{"formula": "Ba4Ag3Au", "sg": "Pm", "xc": "r²SCAN", "compression modulus [GPa]": 26}
{"formula": "Ag4AuIn", "sg": "C2/m", "xc": "r²SCAN", "compression modulus [GPa]": 104}
{"formula": "N2H8PdCl6", "sg": "P21/c, No. 14", "xc": "r2SCAN+rVV10", "compression modulus [GPa]": 20}
{"formula": "MoScO3", "sg": "R-3, No. 148", "xc": "r2SCAN+U", "compression modulus [GPa]": 194}
{"formula": "Sc5Se4", "sg": "I4/m", "xc": "r²SCAN", "compression modulus [GPa]": 63}
{"formula": "spinel Co3O4", "xc": "PBE+U", "compression modulus [GPa]": 201, "measured": "bulk modulus 190 GPa"}
{"formula": "Sn2Te5", "sg": "C2/m", "xc": "r2SCAN+rVV10", "compression modulus [GPa]": 20}
{"formula": "Sc2SeS2", "sg": "Immm, No. 71", "xc": "r²SCAN", "compression modulus [GPa]": 61}
{"formula": "Sr2RhPdZn", "sg": "Imm2", "xc": "r²SCAN", "compression modulus [GPa]": 60}
{"formula": "Al4Zn2PdNiEu2", "sg": "Amm2, No. 38", "xc": "SevenNet-l3i5 (machine-learned potential)", "compression modulus [GPa]": 76}
{"formula": "Ta2HfN", "sg": "P4/nmm, No. 129", "xc": "r²SCAN", "compression modulus [GPa]": 225}
{"formula": "Y8Ru3Pt21", "sg": "Fm-3m", "xc": "r²SCAN", "compression modulus [GPa]": 180}
{"formula": "TiHf2S2Se4", "sg": "P-3m1, No. 164", "xc": "rVV10", "compression modulus [GPa]": 37}
{"formula": "Rb2HgF4", "sg": "I4/mmm", "xc": "r²SCAN", "compression modulus [GPa]": 38}
{"formula": "Nb2Ti2SrO6", "sg": "P4/mmm, No. 123", "xc": "r²SCAN", "compression modulus [GPa]": 196}
{"formula": "ordered Mg0.25Cd0.75At2", "sg": "I-42m, No. 121", "xc": "rVV10", "compression modulus [GPa]": 16}
{"formula": "Bi3LuO6", "sg": "R-3, No. 148", "xc": "r²SCAN", "compression modulus [GPa]": 60}
{"formula": "Bi2Mn2Ba2O", "sg": "P63/mmc, No. 194", "xc": "r²SCAN", "compression modulus [GPa]": 42}
{"formula": "Sc2AsSe", "sg": "I41/amd, No. 141", "xc": "r²SCAN", "compression modulus [GPa]": 89}
{"formula": "MnCoN2", "sg": "I-42d, No. 122", "xc": "r²SCAN", "compression modulus [GPa]": 170}
{"formula": "Mg2GeO4", "sg": "Fddd", "xc": "MACE-MPA-0+D3(BJ) (machine-learned potential)", "compression modulus [GPa]": 124, "measured": "Mg2GeO4 (olivine, Pnma): bulk modulus 120 GPa (single crystal, 298 K, adiabatic)"}
{"formula": "Ni8Pd", "sg": "I4/mmm", "xc": "r²SCAN", "compression modulus [GPa]": 214}
{"formula": "Zn7W", "sg": "Fm-3m, No. 225", "xc": "GGA-PBEsol", "compression modulus [GPa]": 126}
{"formula": "SrSeHI", "sg": "P63mc, No. 186", "xc": "r2SCAN+rVV10", "compression modulus [GPa]": 18}